Simulation summary

Formula	Space group	Case	Theory	Remark	Result	observed
hexagonal InN(112̄0)/hexagonal YCuO₂(112̄0) interface, fit 2	-	-	r²SCAN+rVV10	-	work of separation (WoS) 1.55 J/m^2; shortest interatomic distance across the interface 2.14 Å; interface dipole potential 1.44 eV	-
SrSnO₃	P2₁/c, #14	-	r²SCAN	-	strontium electric field gradient (Vzz) -9.53 ×10²¹ V/m²; EFG asymmetry (Sr) 0.91; Sr quadrupolar coupling constant CQ (absolute value) 70.3 MHz; max. NQR freq. (Sr) 10.9 MHz; tin electric field gradient (Vzz) -14.4 ×10²¹ V/m²; EFG asymmetry (Sn) 0.66	SrSnO3 (Pnma): field gradient asymmetry = 0.73 (for Sr, by nuclear magnetic resonance), quadrupole coupling = 31.6 MHz (for Sr, for ⁸⁷Sr, by nuclear magnetic resonance)
Ca₃AgGa	Cmcm, #63	-	r²SCAN	-	heat of formation -0.32 eV/atom	-
AuTi3N2	P63/mmc	-	r²SCAN	-	heat of formation -1.45 eV/atom	-
Fe₃Al₄	I4/mmm, #139	-	r²SCAN+DMFT at 600 K with a fixed double counting	-	minimum of the magnetic-ion character at the VBM and at the CBM (DMFT, 0 if gapless or if the gap is set by a wide band) 0.00 %	-
Mg17Zn11Si	Cm	-	r²SCAN	-	closest Zn–Si contact distance 2.55 Å; nearest-neighbour spacing d(Zn–Zn) 2.58 Å; closest Mg–Zn contact distance 2.77 Å; closest Mg–Si contact distance 2.79 Å; nearest-neighbour spacing d(Mg–Mg) 2.94 Å	-
LaAg5Te4	Immm	-	r²SCAN+rVV10	elastically unstable	theoretical density 7.14 g/cc	-
ZrTiSi2	P21/m	-	HSE	doubtful: it includes the strain energy of another functional's geometry	relative energy E_rel (reference: Pmn21 structure) 18.52 meV atom⁻¹	-
KLiPuCl5	C2/c	-	r²SCAN+U	-	normalized first moment of the occupied Cl 3p projected density of states about the VBM -2.65 eV	-
LaCe3Pt16In4	P-43m	-	GGA-PBEsol	-	heat of formation -0.80 eV/atom	-
TlNbOBr₄	C2, #5	-	HSE	-	calculated bandgap in the monolayer limit 1.96 eV	-
Zr₂N₂Se	P6₃/mmc, #194	aluminum replacing zirconium	DD-RSH-CAM	-	(-/0) level relative to the valence band maximum 0.01 eV; (-/0) level's depth below the conduction band minimum 1.19 eV	-